Calculated properties

r2SCAN meta-GGA gives U<sub>2</sub>Co<sub>3</sub>Ge in P6<sub>3</sub>/mmc an energy above the convex hull of 0.0 meV per atom, an atomisation energy per atom of 5.10 eV atom⁻¹, an electronic DOS g(E<sub>F</sub>) of 0.99 per eV per atom, an unrenormalised electronic heat capacity coefficient of 13.98 mJ/(mol K²), a ρ of 13.8 g/cc and a formation enthalpy with spin-orbit coupling of -0.305 eV atom⁻¹.
r2SCAN+U predicts that Rb3Cu2FeCl9 in C2/m has an energy above the convex hull of 18 meV per atom, an electronic DOS g(E<sub>F</sub>) of 0.09 per eV per atom, an unrenormalised electronic heat capacity coefficient of 3.1 mJ/(mol K²) and a ρ of 3.45 g/cc.
r2SCAN meta-GGA predicts that Sc<sub>10</sub>C<sub>3</sub>Sb<sub>4</sub> in I4/mmm has an energy above the convex hull of 0.0 meV per atom, an atomisation energy per atom of 5.25 eV atom⁻¹, an electronic DOS g(E<sub>F</sub>) of 0.71 per eV per atom, an unrenormalised electronic heat capacity coefficient of 28.6 mJ/(mol K²), a ρ of 4.89 g/cc and a formation enthalpy with spin-orbit coupling of -0.935 eV atom⁻¹.
r2SCAN+rVV10 gives SrCaN in R3m an energy above the convex hull of 19 meV per atom, an atomisation energy per atom of 3.79 eV atom⁻¹, an electronic DOS g(E<sub>F</sub>) of 0.28 per eV per atom, an unrenormalised electronic heat capacity coefficient of 1.95 mJ/(mol K²) and a ρ of 2.98 g/cc.
r2SCAN meta-GGA predicts that Nb<sub>10</sub>Ga<sub>6</sub>N in P-31m has an energy above the convex hull of 0.0 meV per atom, an atomisation energy per atom of 5.64 eV atom⁻¹, an electronic DOS g(E<sub>F</sub>) of 0.37 per eV per atom, an unrenormalised electronic heat capacity coefficient of 15.0 mJ/(mol K²) and a ρ of 8.31 g/cc.
Measurements on Ta2N (P-31m) find a formation enthalpy of -0.9352 eV/atom (298.15 K, combustion bomb calorimetry). Measurements on Ta2N (P63/mmc) find a cohesive energy of 7.98 eV per atom (atomization enthalpy at 298 K, thermochemical cycle) and a density of 15.6 g/cm³ (300 K, bulk material). r2SCAN meta-GGA predicts that hexagonal Ta<sub>2</sub>N in P-31m has an energy above the convex hull of 0.0 meV per atom, an atomisation energy per atom of 7.94 eV atom⁻¹, an electronic DOS g(E<sub>F</sub>) of 0.29 per eV per atom, an unrenormalised electronic heat capacity coefficient of 2.07 mJ/(mol K²), a ρ of 15.67 g/cc and a formation enthalpy with spin-orbit coupling of -1.037 eV atom⁻¹.
r2SCAN meta-GGA predicts that CuHfZrS4 in Imma has an energy above the convex hull of 15 meV per atom, an atomisation energy per atom of 5.50 eV atom⁻¹, an electronic DOS g(E<sub>F</sub>) of 0.38 per eV per atom, an unrenormalised electronic heat capacity coefficient of 6.23 mJ/(mol K²), a ρ of 5.51 g/cc and a formation enthalpy with spin-orbit coupling of -1.529 eV atom⁻¹.
In experiments on SrSi2 (phase not stated), the density is 3.35 g/cm³ (cubic). r2SCAN meta-GGA predicts that SrSi<sub>2</sub> in P-3m1 has an energy above the convex hull of 6 meV per atom, an atomisation energy per atom of 4.13 eV atom⁻¹, an electronic DOS g(E<sub>F</sub>) of 0.17 per eV per atom, an unrenormalised electronic heat capacity coefficient of 1.23 mJ/(mol K²) and a ρ of 3.39 g/cc.
r2SCAN meta-GGA gives Sc<sub>3</sub>Al<sub>5</sub> in Pnma an energy above the convex hull of 50 meV per atom, an atomisation energy per atom of 4.22 eV atom⁻¹, an electronic DOS g(E<sub>F</sub>) of 0.49 per eV per atom, an unrenormalised electronic heat capacity coefficient of 9.36 mJ/(mol K²) and a ρ of 3.00 g/cc.
r2SCAN meta-GGA gives MnNiRhGe in I-4m2 an energy above the convex hull of 38 meV per atom, an atomisation energy per atom of 4.71 eV atom⁻¹, an electronic DOS g(E<sub>F</sub>) of 0.38 per eV per atom, an unrenormalised electronic heat capacity coefficient of 3.56 mJ/(mol K²) and a ρ of 9.28 g/cc.
r2SCAN meta-GGA predicts that Pd<sub>2</sub>PtBi in Pmma has an energy above the convex hull of 36 meV per atom, an atomisation energy per atom of 4.21 eV atom⁻¹, an electronic DOS g(E<sub>F</sub>) of 0.39 per eV per atom, an unrenormalised electronic heat capacity coefficient of 3.72 mJ/(mol K²), a ρ of 14.67 g/cc and a formation enthalpy with spin-orbit coupling of -0.090 eV atom⁻¹.
r2SCAN meta-GGA predicts that MnNi<sub>2</sub> in Pnma has an energy above the convex hull of 56 meV per atom, an atomisation energy per atom of 4.35 eV atom⁻¹, an electronic DOS g(E<sub>F</sub>) of 0.56 per eV per atom, an unrenormalised electronic heat capacity coefficient of 3.99 mJ/(mol K²) and a ρ of 8.23 g/cc.
r2SCAN meta-GGA gives La<sub>2</sub>Ag<sub>3</sub>Ga<sub>5</sub> in Ibam an energy above the convex hull of 27 meV per atom, an atomisation energy per atom of 3.57 eV atom⁻¹, an electronic DOS g(E<sub>F</sub>) of 0.43 per eV per atom, an unrenormalised electronic heat capacity coefficient of 10.1 mJ/(mol K²) and a ρ of 7.58 g/cc.
r2SCAN+rVV10 gives Sr<sub>2</sub>Au<sub>2</sub>BiP in P-6m2 an energy above the convex hull of 84 meV per atom, an atomisation energy per atom of 3.79 eV atom⁻¹, an electronic DOS g(E<sub>F</sub>) of 0.05 per eV per atom, an unrenormalised electronic heat capacity coefficient of 0.66 mJ/(mol K²), a ρ of 8.52 g/cc and a formation enthalpy with spin-orbit coupling of -0.842 eV atom⁻¹.
r2SCAN meta-GGA predicts that Y<sub>3</sub>Zn<sub>2</sub> in P4/mmm has an energy above the convex hull of 24 meV per atom, an atomisation energy per atom of 3.35 eV atom⁻¹, an electronic DOS g(E<sub>F</sub>) of 1.01 per eV per atom, an unrenormalised electronic heat capacity coefficient of 11.95 mJ/(mol K²) and a ρ of 5.30 g/cc.
r2SCAN+U predicts that V<sub>5</sub>P<sub>6</sub>O<sub>24</sub>Te in P1 has an energy above the convex hull of 84 meV per atom, an electronic DOS g(E<sub>F</sub>) of 0.24 per eV per atom, an unrenormalised electronic heat capacity coefficient of 20.2 mJ/(mol K²), a ρ of 3.61 g/cc and a formation enthalpy with spin-orbit coupling of -2.367 eV atom⁻¹.
r2SCAN meta-GGA predicts that Y<sub>3</sub>ScMg<sub>2</sub> in P4/mmm has an energy above the convex hull of 29 meV per atom, an atomisation energy per atom of 3.35 eV atom⁻¹, an electronic DOS g(E<sub>F</sub>) of 0.98 per eV per atom, an unrenormalised electronic heat capacity coefficient of 13.80 mJ/(mol K²) and a ρ of 3.52 g/cc.
r2SCAN meta-GGA gives Y<sub>2</sub>RhAgGa<sub>4</sub> in Amm2 an energy above the convex hull of 45 meV per atom, an atomisation energy per atom of 4.17 eV atom⁻¹, an electronic DOS g(E<sub>F</sub>) of 0.40 per eV per atom, an unrenormalised electronic heat capacity coefficient of 7.52 mJ/(mol K²) and a ρ of 7.46 g/cc.
r2SCAN meta-GGA gives Lu<sub>6</sub>Cu<sub>23</sub> in Fm-3m an energy above the convex hull of 24 meV per atom, an atomisation energy per atom of 4.18 eV atom⁻¹, an electronic DOS g(E<sub>F</sub>) of 0.53 per eV per atom, an unrenormalised electronic heat capacity coefficient of 36.2 mJ/(mol K²) and a ρ of 9.91 g/cc.
r2SCAN meta-GGA predicts that Sc<sub>3</sub>Rh<sub>2</sub> in P4/mmm has an energy above the convex hull of 32 meV per atom, an atomisation energy per atom of 5.43 eV atom⁻¹, an electronic DOS g(E<sub>F</sub>) of 0.47 per eV per atom, an unrenormalised electronic heat capacity coefficient of 5.55 mJ/(mol K²) and a ρ of 6.21 g/cc.
r2SCAN meta-GGA predicts that Y2RuAg in P4/mmm has an energy above the convex hull of 81 meV per atom, an atomisation energy per atom of 4.67 eV atom⁻¹, an electronic DOS g(E<sub>F</sub>) of 0.51 per eV per atom, an unrenormalised electronic heat capacity coefficient of 4.84 mJ/(mol K²) and a ρ of 7.50 g/cc.
r2SCAN meta-GGA predicts that CaYPd<sub>4</sub>Sn<sub>2</sub> in P-6m2 has an energy above the convex hull of 11 meV per atom, an atomisation energy per atom of 4.47 eV atom⁻¹, an electronic DOS g(E<sub>F</sub>) of 0.49 per eV per atom, an unrenormalised electronic heat capacity coefficient of 9.28 mJ/(mol K²), a ρ of 8.05 g/cc and a formation enthalpy with spin-orbit coupling of -0.824 eV atom⁻¹.
r2SCAN meta-GGA gives CoPd<sub>3</sub>Cu in C2/m an energy above the convex hull of 31 meV per atom, an atomisation energy per atom of 4.22 eV atom⁻¹, an electronic DOS g(E<sub>F</sub>) of 0.63 per eV per atom, an unrenormalised electronic heat capacity coefficient of 7.40 mJ/(mol K²) and a ρ of 10.77 g/cc.
r2SCAN meta-GGA gives Pt3Zn in C2/m an energy above the convex hull of 43 meV per atom, an atomisation energy per atom of 4.95 eV atom⁻¹, an electronic DOS g(E<sub>F</sub>) of 0.81 per eV per atom, an unrenormalised electronic heat capacity coefficient of 7.64 mJ/(mol K²), a ρ of 18.21 g/cc and a formation enthalpy with spin-orbit coupling of -0.304 eV atom⁻¹.
r2SCAN meta-GGA predicts that Sc<sub>8</sub>IrIn<sub>2</sub> in Immm has an energy above the convex hull of 60 meV per atom, an atomisation energy per atom of 4.48 eV atom⁻¹, an electronic DOS g(E<sub>F</sub>) of 0.67 per eV per atom, an unrenormalised electronic heat capacity coefficient of 17.4 mJ/(mol K²), a ρ of 5.24 g/cc and a formation enthalpy with spin-orbit coupling of -0.467 eV atom⁻¹.
r2SCAN meta-GGA gives Mg4Sn5 in I4/mmm an energy above the convex hull of 206 meV per atom, an atomisation energy per atom of 2.54 eV atom⁻¹, an electronic DOS g(E<sub>F</sub>) of 0.49 per eV per atom, an unrenormalised electronic heat capacity coefficient of 10.35 mJ/(mol K²), a ρ of 5.21 g/cc and a formation enthalpy with spin-orbit coupling of 0.035 eV atom⁻¹.
r2SCAN meta-GGA gives SrCu<sub>2</sub>SeS in Cmcm an energy above the convex hull of 71 meV per atom, an atomisation energy per atom of 4.03 eV atom⁻¹, an electronic DOS g(E<sub>F</sub>) of 0.011 per eV per atom, an unrenormalised electronic heat capacity coefficient of 0.15 mJ/(mol K²) and a ρ of 5.58 g/cc.
r2SCAN meta-GGA gives Sr<sub>2</sub>Ni<sub>4</sub>SbAs<sub>3</sub> in P-4m2 an energy above the convex hull of 69 meV per atom, an atomisation energy per atom of 3.97 eV atom⁻¹, an electronic DOS g(E<sub>F</sub>) of 0.61 per eV per atom, an unrenormalised electronic heat capacity coefficient of 14.3 mJ/(mol K²), a ρ of 6.96 g/cc and a formation enthalpy with spin-orbit coupling of -0.633 eV atom⁻¹.
r2SCAN meta-GGA gives Y<sub>3</sub>PdPt<sub>2</sub>In<sub>2</sub>Sn in Amm2 an energy above the convex hull of 0.0 meV per atom, an atomisation energy per atom of 5.08 eV atom⁻¹, an electronic DOS g(E<sub>F</sub>) of 0.43 per eV per atom, an unrenormalised electronic heat capacity coefficient of 9.18 mJ/(mol K²), a ρ of 9.50 g/cc and a formation enthalpy with spin-orbit coupling of -1.085 eV atom⁻¹.
r2SCAN meta-GGA gives Pd8Cu2Ga in C2/m an energy above the convex hull of 25 meV per atom, an atomisation energy per atom of 4.17 eV atom⁻¹, an electronic DOS g(E<sub>F</sub>) of 0.85 per eV per atom, an unrenormalised electronic heat capacity coefficient of 22.0 mJ/(mol K²) and a ρ of 11.11 g/cc.
r2SCAN meta-GGA gives Mg5MnAu6 in Immm an energy above the convex hull of 8 meV per atom, an atomisation energy per atom of 3.25 eV atom⁻¹, an electronic DOS g(E<sub>F</sub>) of 0.29 per eV per atom, an unrenormalised electronic heat capacity coefficient of 8.2 mJ/(mol K²), a ρ of 10.85 g/cc and a formation enthalpy with spin-orbit coupling of -0.567 eV atom⁻¹.
r2SCAN meta-GGA gives La<sub>3</sub>RhIr<sub>2</sub>Sn<sub>3</sub> in P-62m an energy above the convex hull of 1 meV per atom, an atomisation energy per atom of 5.49 eV atom⁻¹, an electronic DOS g(E<sub>F</sub>) of 0.76 per eV per atom, an unrenormalised electronic heat capacity coefficient of 16.20 mJ/(mol K²), a ρ of 10.09 g/cc and a formation enthalpy with spin-orbit coupling of -0.889 eV atom⁻¹.